DFT results

## ZnPo (zinc polonide) in P6_3mc
GAM results
volume per atom: 36.0 A^3/atom
experiment: ZnPo (F-43m): volume 31.39 Å³/atom (diffraction)